DFT results

At the DFT (r2SCAN) level, defect chalcopyrite CdIn2Se4 [I-4] shows an electronic permittivity of 6.72.

At the DFT (r2SCAN) level, NaIn(OH)4 [P1] shows an electronic permittivity of 2.67, a lowest optical vibration at Γ of 101 cm⁻¹ and a highest vibration at Γ, with the longitudinal shift of 3735 cm⁻¹.

According to DFT (r2SCAN), Cs2NaInF6 [Fm-3m] has an electronic permittivity of 2.29.

According to DFT (r2SCAN), Li₂Si₇O₁₅ [Aem2, No. 39] has an electronic permittivity of 2.25.

At the DFT (r2SCAN) level, KTa₄O₈F₅ [C222₁, No. 20] shows an electronic permittivity of 3.47, a lowest optical vibration at Γ of -20 cm⁻¹ and a highest vibration at Γ, with the longitudinal shift of 957 cm⁻¹.

According to DFT (r2SCAN), Na₂(ClO₄)Cl [P4/nmm, No. 129] has an electronic permittivity of 2.22, a lowest optical vibration of 68 cm⁻¹, a highest vibration at Γ, with the longitudinal shift of 1162 cm⁻¹ and a frequency of Na in step with its own copies of 171 cm⁻¹.

According to DFT (r2SCAN), RbNa₃(SO₄)₂ [P3̄m1, No. 164] has an electronic permittivity of 2.29.

At the DFT (r2SCAN) level, lead iodide [Fm3̄m, No. 225] shows an electronic permittivity of 6.63. In the lab, PbI2 (P-3m1) shows an electronic permittivity of 7.2 (single crystal, in the basal plane, 300 K, spectroscopic ellipsometry).

According to DFT (r2SCAN), Ga₃AsO₆ [Pm, No. 6] has an electronic permittivity of 3.64.

According to DFT (r2SCAN), Rb₂Y₂W₃O₁₃ [C2/c, No. 15] has an electronic permittivity of 2.73, a lowest optical vibration at Γ of 11 cm⁻¹ and a highest vibration at Γ, with the longitudinal shift of 978 cm⁻¹.

According to DFT (r2SCAN), Ca₂(CN₂)I₂ [C2/m, No. 12] has an electronic permittivity of 3.45.

At the DFT (r2SCAN) level, Na₃LiBe₂F₈ [C2/c, No. 15] shows an electronic permittivity of 1.85, a lowest optical vibration of 63 cm⁻¹, a highest vibration at Γ, with the longitudinal shift of 983 cm⁻¹ and a polar coupling factor 1/ε∞ − 1/ε0 of 0.419.